Computed values

## GdMnB₄ (Pbam)
r²SCAN results
B 2p orbital occupancy per atom: 2.5
normalized first moment of the occupied B 2p projected density of states about EF: -4.39 eV

## YbPdGa (Pnma)
r²SCAN results
ε2 at 0.5 eV excluding the intraband (Drude) term: 93
ε2 at 0.75 eV excluding the intraband (Drude) term: 77
ε2 at 1 eV excluding the intraband (Drude) term: 41
ε2 at 1.25 eV excluding the intraband (Drude) term: 27
ε2 at 1.5 eV excluding the intraband (Drude) term: 21
ε2 at 2 eV excluding the intraband (Drude) term: 14

## C₁₄H₁₃BN₆ORuS (P-1)
HSE06 results
calculated band gap: 3.6 eV

## Ra₂SrPuO₆ (P2₁/c)
r2SCAN shifted to the HSE06 gap results
refractive index at 589 nm normal to the bc plane: 2.02
refractive index along the b axis at 589 nm: 2.04
n (E ∥ c, λ = 589 nm): 2.05

## CdZn4Se5 (R3m)
r²SCAN results
remark: signs depend on the cell's orientation
r33: -3.44 pm/V
r22: 2.25 pm/V
r51: 1.52 pm/V
r13: 1.38 pm/V

## Ba₃Ge₂B₆O₁₆ (P-1)
r²SCAN results
average phonon frequency of the Ba atoms: 100 cm⁻¹
average phonon frequency of the Ge atoms: 309 cm⁻¹
average phonon frequency of the B atoms: 848 cm⁻¹
average phonon frequency of the O atoms: 524 cm⁻¹

## Mn₃SiSe₅ (P2₁)
r2SCAN+rVV10 results
formation energy from the elements: -0.8 eV/atom

## α-quartz silicon dioxide, substitutional aluminum impurity at the silicon site (Al_Si)
r2SCAN with HSE06 band edges results
remark: further charges may be stable
(0/1−) charge transition level above the VBM: 2.55 eV
(0/1−) charge transition level below the CBM: 5.23 eV

## VMo₃ (P4/mmm)
PBEsol results
stiffness matrix element C13: 158.5 GPa
stiffness matrix element C33: 474.4 GPa
stiffness matrix element C44: 92.29 GPa
Drude plasma energy ħω_p averaged over directions: 7.473 eV
in-plane Drude plasma frequency: 7.472 eV
ħω_p,c: 7.475 eV

## LaZn(100)/Fe₂B(001)
r2SCAN+rVV10 results
work of interfacial separation: 3.71 J/m^2
shortest interatomic distance across the interface: 2.90 Å
contact potential difference (CPD): -2.30 eV

## CoGa₃ (P4₂/mnm), T/K = 300
r²SCAN results
median mean free path Λ of thermal energy carriers: 6.0 nm
thermal-conductivity-weighted median phonon group velocity: 2.0 km/s
thermal-conductivity-weighted median phonon lifetime: 3.6 ps

## alpha-PdBi₂ (C2/m)
r²SCAN results
remark: metallic, and in good metals electrons carry most of the heat
electronic thermal conductivity κe at 300 K estimated using the Wiedemann-Franz law: 25 W/(m K)
Pugh's ductility index (B/G): 2.88
longitudinal elastic wave velocity (vl): 2.74 km/s
transverse sound velocity: 1.33 km/s
mean sound velocity vm: 1.50 km/s
Debye temperature θD: 151 K
κ_min: 0.35 W/(m K)
observed: PdBi2 (tetragonal beta phase, I4/mmm): Debye temperature 138 K (single crystal, calorimetric, relaxation calorimetry)